DFT results

litharge (lead(II) oxide) | r²SCAN + spin-orbit coupling | undoped conductivity over relaxation time (a, 900 K) 0.0012 ×10¹⁸ per Ω m s | undoped conductivity over relaxation time (c, 900 K) 0.0011 ×10¹⁸ per Ω m s
orthorhombic CuP (Cmcm) | DFT-r2SCAN | permittivity at 633 nm (ε1) 2.5 | permittivity at 633 nm (ε2) 8.2
manganotapiolite (manganese tantalate), T/K = 300 | r²SCAN+U | lattice thermal conductivity 6.5 W/(m K) | isotopically pure lattice thermal conductivity 6.5 W/(m K) | lattice thermal conductivity in 100 nm grains 4.7 W/(m K) | lattice thermal diffusivity 2.4 mm²/s | isochoric heat capacity 2.69 MJ/(m³ K) | heat capacity weighted anharmonic linewidth percent of frequency 3.0
rhombohedral Cs3Ag3As2 (R-3m) | DFT-PBEsol | mean electron effective mass 0.40 m_e
hexagonal CuSCN (copper(I) thiocyanate) (P63mc), Si-for-N substitution | r²SCAN with HSE06 band edges | emission width at 300 K (electron capture at charge 0) 0.42 eV
Be4Te3Se (P-4m2), Se on Te's site, site 2f at 0.5 0.5 0.26, in the growth that favours it most | r²SCAN with HSE06 band edges | formation energy with Fermi level at valence band top (charge 0) 0.11 eV
orthorhombic silver sulfate, (010)-oriented surface, terminated by 2 O over Ag, from the bulk band edges | DFT-r2SCAN | surface ionization energy 6.37 eV
rhombohedral Ca3Au8Sb (R3m) | DFT-r2SCAN | permittivity at 633 nm (ε1) -7.6 | permittivity at 633 nm (ε2) 17
CrSe2 (P-3m1) | r²SCAN+rVV10 | unscreened plasma energy of free electrons 3.99 eV | least unscreened plasma energy over polarisations 3.27 eV | lowest plasmon 20.86 eV | sunlight absorbed by an opaque piece 56 % | daylight through a 10 nm film 46 % | width of hyperbolic range 0.00 eV
monoclinic Cs3Au2I (C2/c) | PET-MAD-S 1.6 (machine-learned potential) | volume 50.6 Å³/atom
tetragonal LaMg2Pd2 (I4/mmm) | DFT-r2SCAN | nearest neighbours (Mg–Pd) 2.71 Å | nearest neighbours (La–Pd) 3.25 Å
NaYGe2O6 (C2/c) | DFT-r2SCAN | energy above hull 12 meV/atom | cohesive energy 5.43 eV/atom | density 4.31 g/cm³
tetragonal TlAgTe2 (I-4m2) | rev-vdW-DF2 | formation energy -0.02 eV/atom; vs measured: formation enthalpy -62.1 kJ/mol, or -0.1609 eV/atom (298 K, EMF)
BaMg2Al2TiSi2O12 (C2) | DFT-r2SCAN | net magnetic moment 0.00 μB/atom
orthorhombic BiCu2S3 (Fdd2) | DFT-r2SCAN | states at the Fermi level 0.66 per eV per atom
Li4HfGeO6 (C2) | r²SCAN shifted to the HSE06 gap | refractive index at long wavelengths 1.84 | electronic permittivity 3.38 | refractive index at 589 nm 1.86 | birefringence at long wavelengths 0.061 | birefringence at 589 nm 0.066 | Abbe number 51